Simulation summary

* Cd2ZnS3 (Imm2): DFT (PBE) volume 23.8 Å³/atom
* ordered Mg0.25Cd0.75O (Pm-3m, cubic): DFT (PBEsol) (remark: doubtful: the cell and its end members may not have kept one structure) energy of mixing from CdO and MgO in the Fm-3m structure 87.77 meV/atom
* CrCoAc2O6 (R-3, rhombohedral), transition: Curie: r²SCAN linear response, mean field mean-field Curie temperature by linear response 174 K
* GeO2 grown in a hydrogen ambient (10^0 bar, 1100 °C, anion share 1) with Ga at a doping level of 10^15 cm⁻³ and given a post-growth anneal at 1100 °C: r²SCAN (remark: hydrogen from H2 or its compound with the anion, whichever gives it the lower chemical potential) Fermi level at 300 K 0.275 eV, supersaturation -2.46 eV
* Be4P2O5F8 (C2, monoclinic): DFT (PBE) density 1.27 g/cm³, energy above competing phases 4 meV/atom, cohesive energy 5.26 eV/atom
* rubidium perrhenate (RbReO4) (I-42m, tetragonal): DFT (r2SCAN) (remark: without LO-TO splitting) top optical phonon 986 cm-1
* ordered GeSb0.5P1.5 (Pnma, orthorhombic): r²SCANh volume 25.0 Å³/atom
* β-zirconium chloronitride: r²SCAN+rVV10 net moment 0.00 μB/atom
* KLi3Br4 (Pm-3m): DFT (PBEsol) calculated band gap 4.12 eV
* EuAl3 (Pm-3m): DFT (r2SCAN) density 4.79 g/cm³, energy above competing phases 109 meV/atom, cohesive energy 3.49 eV/atom, states at Fermi level 0.49 per eV per atom
* MnCO3 (R3): r²SCAN+U volume 10.5 Å³/atom; vs lab value: MnCO3 (R-3c): volume 10.29 Å³/atom (295 K, diffraction)
* ZrK4Te3Se (Pnma, orthorhombic): an independent-particle absorption spectrum (r²SCAN+rVV10, shifted to HSE06's gap) birefringence at 589 nm 0.093, refractive index at 589 nm 2.26, calculated height of the onset of absorption above the band gap 0.04 eV
* Mo2AsN (P-6m2, hexagonal): DFT (r2SCAN) lowest optical phonon at the zone centre (negative if imaginary) 176.5 cm⁻¹, resistivity from phonons at 300 K (in the basal plane) 40.34 μΩ cm, resistivity from phonons at 300 K (along c) 20.61 μΩ cm, electron-phonon coupling constant λ 0.676, electrons' mean free path at 300 K 3.674 nm
* Hf2AgNa3O6 (C2/m, monoclinic): DFT (r2SCAN) volume 12.6 Å³/atom
* dinickel diphosphate (Ni2P2O7) (P-31m, trigonal): r²SCAN+U density 3.75 g/cm³; vs lab value: Ni2P2O7 (β, C2/m): density 4.1698 g/cm³ (single crystal, 853 K, X-ray density, high-temperature Weissenberg X-ray)
* tetragonal Cu2BaS2, (001) plane strained biaxially by +3%: DFT (PBEsol) energy relative to the unstrained cell 12.30 meV/atom, mean in-plane stress, positive in tension 3.491 GPa
* AlRu2Mo (Fm-3m, cubic): DFT (PBEsol) mean Fermi velocity 2.312 10⁵ m/s, shear modulus (Hill average) 96.37 GPa, Young's modulus (Hill average) 258.0 GPa, elastic constant C11 359.1 GPa, elastic constant C12 219.5 GPa, elastic constant C44 119.6 GPa
* In4Te2SeS (Pm, monoclinic), sheet, N = 2 layers: PET-MAD-S 1.6+D3(BJ) (machine-learned potential) cleavage energy 0.29 J/m2
* cubic perovskite caesium cadmium fluoride, (001) biaxial strain, ε∥ = +2%, ε⊥ = 0: DFT (r2SCAN) mean distance to the nearest neighbour 2.454 Å, shortest distance from F to its first shell of neighbours 2.244 Å, longest distance from F to its first shell of neighbours 2.289 Å
* niobium triselenide (NbSe3) (P21/m, monoclinic): r²SCAN+rVV10 width of the hyperbolic range of photon energy 0.76 eV, chroma C* 9, lightness L* 65, redness a* 9, yellowness b* -1, least plasma energy over polarisations 1.57 eV
* HgTl2F4 (Cmmm, orthorhombic): r²SCAN+rVV10 energy of formation -1.72 eV/atom
* SnZr2HfO8 (I-4, tetragonal): DFT (PBEsol) energy of formation -3.10 eV/atom
* Ni2YSi2 (I4/mmm, tetragonal): PET-OMAD-S (machine-learned potential) elastic constant C44 83.60 GPa, Poisson's ratio (Hill average) 0.288, longitudinal speed of sound in a polycrystal 6.177 km/s, transverse speed of sound in a polycrystal 3.371 km/s, elastic Debye temperature 458.3 K
* TiAgGa2 (P-6m2): PET-OMat-S (machine-learned potential) lowest optical phonon at the zone centre (negative if imaginary) 78.23 cm⁻¹
* CoKO2 (P4/nmm, tetragonal): r²SCAN+U density 3.78 g/cm³, energy above competing phases -34 meV/atom; vs lab value: density 3.65 g/cm³ (tetragonal, powder, directly measured, not X-ray density)
* LuNi2B (P6222): DFT (r2SCAN) density 9.84 g/cm³, energy above competing phases 18 meV/atom, cohesive energy 5.51 eV/atom, states at Fermi level 0.25 per eV per atom
* NbNiP8 (P-31c), wavelength: 633, thickness: 10: DFT (PBEsol) mean absorption of a small sphere in water from 400 to 700 nm 10.7 μm² per μm³, mean absorption of a small sphere in water from 700 to 1350 nm 4.0 μm² per μm³, mean ε2 of the transitions between bands from 800 to 2500 nm 40.6
* (10-10)-oriented w-boron nitride surface, 4.4 Å thick film: DFT (PBE) surface electron affinity 1.23 eV; vs lab value: BN (cubic, F-43m): surface electron affinity -0.3 eV
* U2WC3 (P-3m1): DFT (r2SCAN) net moment 0.00 μB/atom
* WVO4 (I41md, tetragonal): r²SCAN+U largest atomic moment 1.56 μB, magnetisation 0.53 T, lead of parallel spins over the best other order 8 meV per magnetic atom
* gamma-copper monoiodide (F-43m, cubic): DFT (PBEsol) mean electron mass 0.14 m_e; vs lab value: electron mass 0.33 m_e (from emission band temperature shift, exciton-electron collision emission)
* caesium tetraiodomercurate (Cs2HgI4) (P21, monoclinic): DFT (PBE) net moment 0.00 μB/atom